formula, space group, case, lab value, method, remark, result
Sr5Zn2Ga5, C2/m, -, -, r²SCAN, -, volume 28.2 Å³/atom
Cs3Y2Br9 (10-11) surface, R-3c, "outermost layer Br (out of CsBr2), subsurface Br, CsBr (out of CsBr2) and Y", -, r2SCAN+rVV10, -, surface energy 0.21 J/m2
NH5VSe2O7, P21/m, -, -, r2SCAN+U, -, Curie Weiss temperature -7.7 K
CaPtSi3, I4mm, "Si_i migration, path: the easiest that leads in all three directions", -, r2SCAN on a learned potential's paths, -, migration barrier in all three directions 1.35 eV
Sr2Ca2Mg3, Cmmm, -, -, r²SCAN, -, mean Bader basin volume (Sr) 25.2 Å³; mean Bader basin volume (Ca) 27.5 Å³; mean Bader basin volume (Mg) 50.9 Å³
Zr3Te2S4, P3m1, -, -, r2SCAN+rVV10, -, permittivity at 633 nm (ε1) 4.5; permittivity at 633 nm (ε2) 6.7
Ga2TeSe, P3m1, -, -, PBEsol+D3, -, formation energy -0.41 eV/atom
TiBO3 (titanium borate), C2/c, -, -, r2SCAN+U, -, mean Bader charge (Ti) 2.14 e; mean Bader charge (B) 2.42 e; mean Bader charge (O) -1.52 e
La2NiO4, I4/mmm, "+4.5% uniaxial strain along [001], other dimensions held", "unstrained La2NiO4 (P42/ncm): ordered moment 1.7 μB (for Ni, roughly)", HSE, not the ground state, largest spin moment on one atom 1.726 μB
AgRhS2, P21/m, -, -, r2SCAN with spin–orbit coupling, "The undoped crystal's own electrons and holes change the coefficient by 10 μV/K or more up to 10¹⁸ per cm³ at 600 K and up to 10¹⁹ at 900 K, and the second set's often at heavier doping and lower temperature too. Those values, of which some even have their sign reversed, hang on the gap, and on giving electrons and holes the same relaxation time. r2SCAN usually makes a gap too narrow. HSE06 gives these bands a gap of 1.62 eV", undoped Seebeck coefficient (600 K) -537 μV/K; undoped Seebeck coefficient (900 K) -387 μV/K
K2Te, Fm-3m, F on Te's site, -, r2SCAN+rVV10 with HSE06 band edges, -, emission width at 300 K (hole capture at charge 0) 0.39 eV
Th7Pb, Fm-3m, -, -, r²SCAN, -, volume 31.2 Å³/atom
BeZn4S5, I-4m2, on the lattice of BeZn4Se5, -, SOGGA, -, calculated smallest direct gap 1.847 eV
Ba2MoN3, Cmce, -, -, r²SCAN, -, formation energy -1.00 eV/atom
Na2Ti2As2O, I4/mmm, -, -, r²SCAN, -, bulk modulus 67 GPa
LaRhPdP2, P4/nmm, -, -, r²SCAN, -, shear modulus 66.6 GPa; Young's modulus 173 GPa; Poisson ratio 0.30; density 7.80 g/cm³; hydrostatic bulk modulus 146 GPa; universal anisotropy index 0.12
Ba5Te3SSe, Cm, sheared by +3.6% between the [001] and [010] axes, -, GGA-PBEsol, -, lowest optical phonon at the zone centre (negative if imaginary) 44.39 cm⁻¹
C6H3Cl3, C2/c, -0.8% biaxial strain in the (001) plane, -, r2SCAN+rVV10, -, calculated band gap 3.82 eV
La3Pd2AgIn3, P-62m, -, -, r²SCAN, -, quadrupole coupling size (In) 156 MHz; highest NQR line (In) 25.8 MHz
BaGd7Sc8O15F, Cm, -, -, HSE, -, calculated band gap 0.81 eV
ordered Mg0.25Cd0.75F2, Immm, -, -, PET-MAD-S 1.6 (machine-learned potential), -, volume 14.1 Å³/atom
α-magnesium orthogermanate, -, -, -, r²SCAN, -, mean phonon frequency (Mg) 320 cm-1; mean phonon frequency (Ge) 304 cm-1; mean phonon frequency (O) 477 cm-1
Na2AgCaBr5, Cmc21, -, -, r2SCAN+rVV10, -, mean Bader charge (Na) 0.89 e; mean Bader charge (Ag) 0.47 e; mean Bader charge (Ca) 1.55 e; mean Bader charge (Br) -0.76 e
FeB-type TiSi, Pnma, +2.25% shear strain between [100] and [010], -, GGA-PBEsol, -, density of states within about 0.2 eV of the Fermi level 0.299 states/eV per atom; energy relative to the unstrained cell 3.676 meV/atom; shear stress 3.598 GPa
Rb3NpO4(OH)2·3H2O, C2/c, -, -, r²SCAN, -, electronic permittivity 2.62; ionic permittivity 4.68; refractive index 1.62; birefringence 0.084; reflectance below the gap 0.056; electronic polarisability 22.0 Å³ per formula unit
Mo4GaGeC2, P-6m2, -, -, r²SCAN, -, field gradient Vzz (Ga) -12.8 ×10²¹ V/m²; field gradient's asymmetry (Ga) 0.00; quadrupole coupling size (Ga) 53.1 MHz; highest NQR line (Ga) 26.5 MHz; field gradient Vzz (Ge) -14.6 ×10²¹ V/m²; field gradient's asymmetry (Ge) 0.00
tetragonal perovskite strontium hafnate, -, -, -, a fit to the RPA's screening (on r2SCAN's bands), -, inverse range of the screening 1.44 Å⁻¹
PtBr3, R-3, -, -, r2SCAN+rVV10, -, calculated band gap 1.11 eV
PdSn2, Fm-3m, -, PdSn2 (I41/acd): volume 21.37 Å³/atom (diffraction), LDA, -, volume 21.7 Å³/atom
In2AlSb3, I-4m2, p-type carriers, -, r2SCAN with spin–orbit coupling, "The undoped crystal's own electrons and holes change the coefficient by 10 μV/K or more up to 10¹⁹ per cm³ at 900 K, and the second set's often at heavier doping and lower temperature too. Those values hang on the gap, and on giving electrons and holes the same relaxation time. r2SCAN usually makes a gap too narrow. HSE06 gives these bands a gap of 0.70 eV", Seebeck coefficient at 900 K (doping 1e+18 per cm³) 124 μV/K; Seebeck coefficient at 900 K (doping 1e+19 per cm³) 366 μV/K; Seebeck coefficient at 900 K (doping 1e+20 per cm³) 197 μV/K; Seebeck coefficient at 900 K (doping 1e+21 per cm³) 75 μV/K
LaNiRh, Imma, -, -, r²SCAN, -, elastic constant (C11) 183 GPa; elastic constant (C12) 92.6 GPa; elastic constant (C13) 125 GPa; elastic constant (C22) 184 GPa; elastic constant (C23) 102 GPa; elastic constant (C33) 155 GPa
PrCuS2, P21/c, -, -, r²SCAN, -, elastic constant (C44) 44.8 GPa; elastic constant (C55) 37.0 GPa; elastic constant (C66) 52.8 GPa; elastic constant (C15) 3.4 GPa; elastic constant (C25) -2.4 GPa; elastic constant (C35) -4.7 GPa